At the HISS level, BaSrZnAs2 (Cmc21) shows a computed max. energy gap near EF of 1.397 eV and a computed electronic gap between occupied and empty levels of 1.397 eV.
At the hybrid DFT (HSE06) level, an ultrathin sheet of Sr2CaI6 shows a computed max. energy gap near EF of 5.262 eV and a computed electronic gap between occupied and empty levels of 5.262 eV.
At the r2SCAN+rVV10 level, tellurium replacing selenium (site 2 of 5) in Zr2Sn2S3Se5 (P3m1) (site fraction 1/20) shows a computed max. energy gap near EF of 0.300 eV and a computed electronic gap between occupied and empty levels of 0.300 eV.
According to DFT-PBEsol, selenium replacing oxygen in sodium trithiophosphate (Na3POS3) (Cmc21) (site fraction 1/4) has a computed max. energy gap near EF of 2.139 eV and a computed electronic gap between occupied and empty levels of 2.139 eV.
At the MN15 level, bismuth replacing tantalum in wolframite-type scandium orthotantalate (P2/c) (site fraction 1/4) shows a computed max. energy gap near EF of 5.851 eV and a computed electronic gap between occupied and empty levels of 5.851 eV.
At the DD-RSH-CAM level, Rh substituting for Co in LiCoC4O4 (P-43m) (1 in 4) shows a computed max. energy gap near EF of 7.312 eV and a computed electronic gap between occupied and empty levels of 7.312 eV.
At the HSEsol level, niobium trisulphide-I (P-1) shows a computed max. energy gap near EF of 1.052 eV and a computed electronic gap between occupied and empty levels of 1.052 eV. Experiment gives NbS3 (P-1) a band gap of 1.0 eV (photoconduction edge).
At the hybrid DFT (HSE06) level, a neutral Ba vacancy in BaLa2FeS5 (I4/mcm) (36-atom cell) shows a computed max. energy gap near EF of 0.296 eV, a net μ_spin per cell of 18 Bohr magnetons and a maximum atom-resolved spin moment of 3.674 Bohr magnetons.
At the hybrid DFT (HSE06) level, Se substituting for O in Cu2CdO4 (I41/a) (12.5% Se) shows a computed max. energy gap near EF of 1.166 eV and a computed electronic gap between occupied and empty levels of 1.166 eV.
At the DFT-PBEsol level, Fe substituting for W in CaWO4 (I41/a) (25% Fe) (remark: doubtful: two programs disagree under PBEsol) shows a computed max. energy gap near EF of 1.024 eV.
According to r2SCAN+rVV10, iridium replacing cobalt (site 1 of 8) in NbVCo2Ge2 (Pm) (site fraction 1/16) has a computed max. energy gap near EF of 0.893 eV and a computed electronic gap between occupied and empty levels of 0.893 eV.
According to hybrid DFT (HSE06), bromine replacing oxygen (6-fold site) in Sr6HfO8 (Fm-3m) (with 12.5% bromine) has a computed max. energy gap near EF of 2.142 eV, a computed electronic gap between occupied and empty levels of 0.534 eV, a net μ_spin per cell of 1 Bohr magnetons and a maximum atom-resolved spin moment of 0.026 Bohr magnetons.
According to hybrid DFT (HSE06), Sb substituting for Ag (site 1 of 2) in Ag3PSe4 (Pmn21) (1 in 12) has a computed max. energy gap near EF of 1.622 eV and a computed electronic gap between occupied and empty levels of 1.622 eV.
According to hybrid DFT (HSE06), lanthanum replacing calcium in Cs2Ca2PAs (P4mm) (site fraction 1/8) has a computed max. energy gap near EF of 2.072 eV and a computed electronic gap between occupied and empty levels of 0.000 eV.
At the PBE0@PBE level, a neutral Ga vacancy in zinc-blende GaN (F-43m) (32-atom cell) (remark: doubtful) shows a computed max. energy gap near EF of 1.464 eV. In experiments on undoped GaN (zincblende, F-43m), the band gap is 3.3 eV (0 K).
According to r2SCAN+D3(BJ), a neutral tellurium-on-sulfur antisite defect (site 2 of 2) in Mo2S2SeTe (P3m1) (calculated in a cell of 24 atoms) has a computed max. energy gap near EF of 0.521 eV and a computed electronic gap between occupied and empty levels of 0.521 eV.